DFT results

HSE06 run on SnGaNi [F-43m], neutral native tin interstitial, periodic cell with 24 atoms finished: N(E) within ~0.4 eV of E_F = 0.269 states/eV per atom
PBEsol run on Nb2CoCu [I4/mmm], -3% uniaxial strain along [110] finished: N(E) within ~0.2 eV of E_F = 0.853 states/eV per atom, elastic strain energy = 11.97 meV per atom, uniaxial tensile stress (negative in compression) = -9.491 GPa
r²SCAN+rVV10 with HSE06 band edges run on MgEr2Se4 [Fd-3m], magnesium-on-erbium antisite defect, at the defect's most favorable μ limit (remark: further charges may be stable) finished: formation energy ΔE_f with the Fermi level at the center of the bandgap = 0.41 eV
r²SCAN with HSE06 band edges run on GaZnON [Pca21], lithium substitutional on zinc, in equilibrium with the host's decomposition products (remark: further charges may be stable) finished: formation energy ΔE_f with the Fermi level at the center of the bandgap = 1.84 eV
r²SCAN run on SnSe2O6 [P21/c] finished: O rms vibrational amplitude per axis at 0 K = 6.6 pm, O rms vibrational amplitude per axis at 300 K = 13.5 pm, Se rms vibrational amplitude per axis at 0 K = 4.0 pm, Se rms vibrational amplitude per axis at 300 K = 9.7 pm, Sn rms vibrational amplitude per axis at 0 K = 3.4 pm, Sn rms vibrational amplitude per axis at 300 K = 9.0 pm
r²SCAN run on NiMn3Mo2 [P63/mmc] finished: elastic stiffness constant C11 = 274 GPa, elastic stiffness constant C12 = 65.4 GPa, elastic stiffness constant C13 = 103 GPa, elastic stiffness constant C33 = 365 GPa, elastic stiffness constant C44 = 97.9 GPa
r²SCAN+rVV10 run on BiBa3Te [P21/m] finished: shear elastic modulus = 10.5 GPa, Young's modulus (Y) = 27.1 GPa, transverse contraction ratio = 0.30, density = 5.07 g/cm3, B = 21.6 GPa, universal elastic anisotropy index = 2.4
rVV10 run on C18H4Cl4N4S4 [P-1], at 1.5 GPa finished: volume per atom = 12.5 Å3/atom [experiment: C18H4Cl4N4S4 (P-1) at ambient pressure: volume 13.47 Å³/atom (93 K, diffraction)]
r²SCAN run on P2O5 [Fdd2], at 300 K finished: constant-volume heat capacity = 1.95 MJ/(m³ K)
HSE06 run on ZnAg2SiS4 [Pc] finished: calculated band gap = 3.00 eV [experiment: band gap 3.28 eV (monoclinic, direct)]
r²SCAN run on Os2Re2WC2 [P63/mmc] finished: ΔE_f = -0.06 eV/atom
r²SCAN+DMFT at 600 K with a fixed double counting run on Cr3CoTe6 [P-31m], double counting: fixed, kelvin: 600 finished: magnetic-ion contribution to the states at the poorer edge of the DMFT gap (0 if there is no gap or a wide band sets it) = 0.00 %